First-principles data

* cubic lead bromide (Fm-3m, No. 225): DFT (PBEsol) (remark: without LO-TO splitting) ω_max(Γ) 115 cm⁻¹
* trigonal TaZr2C2N (P3m1, No. 156): DFT (PBEsol) (remark: without LO-TO splitting) ω_max(Γ) 607 cm⁻¹
* wolframite-type gallium tantalate: r2SCAN meta-GGA (remark: without LO-TO splitting) ω_max(Γ) 841 cm⁻¹
* trigonal SrAs2O6 (P-31m, No. 162): PET-OMAD-S (machine-learned potential) (remark: without LO-TO splitting) ω_max(Γ) 720 cm⁻¹
* trigonal HfTa2C3 (P-3m1, No. 164): PET-OMat-S (machine-learned potential) (remark: without LO-TO splitting) ω_max(Γ) 631 cm⁻¹
* cubic CoTi (Pm-3m, No. 221): DFT (PBEsol) (remark: without LO-TO splitting) ω_max(Γ) 236 cm⁻¹
* tetragonal rhodium disulfide (P42/mnm, No. 136): DFT (PBE) (remark: without LO-TO splitting) ω_max(Γ) 418 cm⁻¹
* TaMoC2 (P-3m1): r2SCAN meta-GGA (remark: without LO-TO splitting) ω_max(Γ) 647 cm⁻¹
* cubic perovskite CsHgF3, P = 10 GPa: DFT (PBEsol) (remark: without LO-TO splitting) ω_max(Γ) 483 cm⁻¹
* hexagonal zinc telluride (P63mc, No. 186): PET-OMAD-S (machine-learned potential) (remark: without LO-TO splitting) ω_max(Γ) 185 cm⁻¹; vs expt.: ZnTe (zinc blende, F-43m): highest zone-centre phonon = 177 cm⁻¹ (single crystal, 300 K, off-resonance Raman)
* cubic magnesium silicide (Fm-3m, No. 225): DFT (PBE) (remark: without LO-TO splitting) ω_max(Γ) 273 cm⁻¹; vs expt.: highest zone-centre phonon = 267 cm⁻¹ (at 300 K)
* orthorhombic beryllium silicon nitride: r2SCAN meta-GGA (remark: without LO-TO splitting) ω_max(Γ) 953 cm⁻¹
* purple plague (AuAl2) (Fm-3m, No. 225): r2SCAN meta-GGA (remark: without LO-TO splitting) ω_max(Γ) 263 cm⁻¹
* hcp silver, under uniaxial strain of +3% in the [1-100] direction: EAM (force field) (remark: without LO-TO splitting) ω_max(Γ) 172 cm⁻¹
* orthorhombic Y3GaS6 (Cmc21, No. 36): r2SCAN meta-GGA (remark: without LO-TO splitting) ω_max(Γ) 374 cm⁻¹
* Föppl-structure lithium peroxide: PET-OMAD-S (machine-learned potential) (remark: without LO-TO splitting) ω_max(Γ) 815 cm⁻¹; vs expt.: highest zone-centre phonon = 788 cm⁻¹ (powder, Raman)
* α-titanium: PET-OMAD-S (machine-learned potential) (remark: without LO-TO splitting) ω_max(Γ) 228 cm⁻¹
* rock-salt strontium oxide (Fm-3m, No. 225): DFT (PBE) (remark: without LO-TO splitting) ω_max(Γ) 191 cm⁻¹; vs expt.: highest zone-centre phonon = 224.2 cm⁻¹ (TO mode)
* cubic LaAl6 (Pm-3m, No. 221): MACE-MPA-0 (machine-learned potential) (remark: without LO-TO splitting) ω_max(Γ) 466 cm⁻¹
* monoclinic CsVWO6 (C2, No. 5): r2SCAN meta-GGA (remark: without LO-TO splitting) ω_max(Γ) 972 cm⁻¹
* monoclinic TaC2O4 (Cm, No. 8): r²SCAN+rVV10 (remark: without LO-TO splitting) ω_max(Γ) 1843 cm⁻¹
* CuAu-ordered In0.5Ga0.5Sb: PET-OMAD-S (machine-learned potential) (remark: without LO-TO splitting) ω_max(Γ) 199 cm⁻¹
* rhombohedral HfSiC2 (R3m, No. 160): DFT (PBEsol) (remark: without LO-TO splitting) ω_max(Γ) 782 cm⁻¹
* ε-iron monosilicide (P213, No. 198), P = 4.5 GPa: DFT (PBEsol) (remark: without LO-TO splitting) ω_max(Γ) 494 cm⁻¹; vs expt.: FeSi (cubic B20, P213) at ambient pressure: highest zone-centre phonon = 436 cm⁻¹ (Raman scattering)
* monoclinic ScTaS4 (P2/c, No. 13): r²SCAN+rVV10 (remark: without LO-TO splitting) ω_max(Γ) 383 cm⁻¹
* rhombohedral Li2HfWO6 (R3, No. 146): r2SCAN meta-GGA (remark: without LO-TO splitting) ω_max(Γ) 904 cm⁻¹
* rhombohedral MgGeO2 (R-3m, No. 166): DFT (PBEsol) (remark: without LO-TO splitting) ω_max(Γ) 487 cm⁻¹
* hexagonal RuVN2 (P-6m2, No. 187): DFT (PBE) (remark: without LO-TO splitting) ω_max(Γ) 605 cm⁻¹
* B2 TiRu (Pm-3m, No. 221), +2% isotropic strain within the (110) plane: PET-OMat-S (machine-learned potential) (remark: without LO-TO splitting) ω_max(Γ) 209 cm⁻¹
* rock-salt zinc oxide, P = 12 GPa: DFT (PBEsol) (remark: without LO-TO splitting) ω_max(Γ) 293 cm⁻¹; vs expt.: ZnO (P63mc) at ambient pressure: highest zone-centre phonon = 551.7 cm⁻¹ (single crystal, 10 K, inelastic neutron scattering)
* CsNbB2O6 (Pmn21): r²SCAN+rVV10 (remark: without LO-TO splitting) ω_max(Γ) 1526 cm⁻¹
* rhombohedral Mg3S2 (R32, No. 155): PET-OMat-S (machine-learned potential) (remark: without LO-TO splitting) ω_max(Γ) 283 cm⁻¹